First-principles data

We ran HSE06 with spin-orbit coupling on Li4BaSrTe4 (P2/m) and found that its theoretical energy band gap is 2.6 eV.
We ran PBEsol on Os (#194) (under an applied pressure of 6 GPa) and found that its average volume per atom is 14 Å³ per atom. In the lab, Os (P63/mmc) at ambient pressure shows a volume of 13.99 Å³/atom (diffraction).
When C2CsCu (#131) is calculated with r2SCAN, the crystal density is 3.27 g/cm^3, the energy relative to the most stable decomposition products is 265 meV atom⁻¹ and the cohesive energy is 4.73 eV atom⁻¹.
We ran r2SCAN on O2V3 (#129) and found that its crystal density is 5.89 g/cm^3 and its cohesive energy is 5.71 eV atom⁻¹.
When a free-standing 2D crystal of germanane (GeH) (#164) (1 layer thick) is calculated with rev-vdW-DF2, the cleaving energy is 0.2 J m-2.
When CsMoNaO4 (#82) is calculated with r2SCAN, the crystal density is 3.36 g/cm^3, the energy relative to the most stable decomposition products is 31 meV atom⁻¹ and the cohesive energy is 4.91 eV atom⁻¹.
We ran PBE on In2Ti (#123) and found that its density of states N(E) averaged over approximately EF ± 0.4 eV is 0.761 states/eV per atom, its degree of spin polarisation around EF is 2.16 % and its largest local magnetic moment (spin contribution) is 0.711 μ_B.
When ordered Si0.5Ge0.5 (#51) (-1.5% (001) biaxial strain) is calculated with PBEsol, the average volume per atom is 21 Å³ per atom.